First-principles data

compound & space group & method & remark & result & experiment \\
\hline
NiAl(110)/MnO(100) stack & - & r2SCAN+rVV10 & this method failed a lab check: work of separation & work of interfacial separation 1.26 J/m2 & - \\
melt-quenched amorphous Si0.91B0.09O0.763N0.794 & - & r2SCAN+rVV10 & a learned potential made the glass & density 2.568 g/cm3; E-modulus 142.038 GPa; average coordination number of the cations 3.863; average bond length d_avg 1.675 Å; formation energy per atom (E_form) -1.827 eV/atom & - \\
InZr6Sb2 & P-62m & r2SCAN & - & wavelength at the reflectance minimum 480 nm; minimum reflectance of the dip 41 % & - \\
β-diuranium trinitride & - & r2SCAN & - & 400–700 nm absorption cross section per volume of a sphere in water in the small-particle limit 8.6 μm²/μm³; 700–1350 nm absorption cross section per volume of a sphere in water in the small-particle limit 8.2 μm²/μm³ & - \\
InGa2Sn & P4/mmm & r2SCAN & - & nearest-neighbour Ga–Sn distance 3.11 Å; nearest-neighbour In–Ga distance 3.11 Å & - \\
NaTcCl5 & C2/c & r2SCAN+rVV10 & - & E_hull 48 meV per atom; cohesive energy 3.39 eV/atom; density 2.96 g/cm3 & - \\
PdRh5Fe2 & I4/mmm & r2SCAN & - & volume per atom 13.6 A^3/atom & - \\
alpha-tungsten monoboride & - & PBEsol & - & calculated energy gap 0.00 eV & band gap = 0 eV (a metal, no gap) \\
strontium boride & Pm-3m & r2SCAN, with independent particles & - & 365 nm k value of the film 1.00; film refractive index at 365 nm 3.24 & - \\
Mg17Y2 & R-3m & r2SCAN & - & volume per atom 23.9 A^3/atom & - \\
Ti2HfBa3O9 & P-3m1 & r2SCAN & - & G-modulus 114 GPa; E-modulus 281 GPa; Poisson's ratio 0.23; density 6.90 g/cm3; hydrostatic bulk modulus 177 GPa; A^U 0.02 & - \\
CuCa2P & Amm2 & r2SCAN & - & Drude plasma frequency 1.46 eV; root mean square (RMS) electron velocity on the Fermi surface 2.26 ×10⁵ m/s; ρ_0 × λ 55.6 ×10⁻¹⁶ Ω m²; minimum plasma energy ħω_p 1.05 eV; maximum plasma frequency 1.69 eV; resistivity–mean free path product along the best axis 43.6 ×10⁻¹⁶ Ω m² & - \\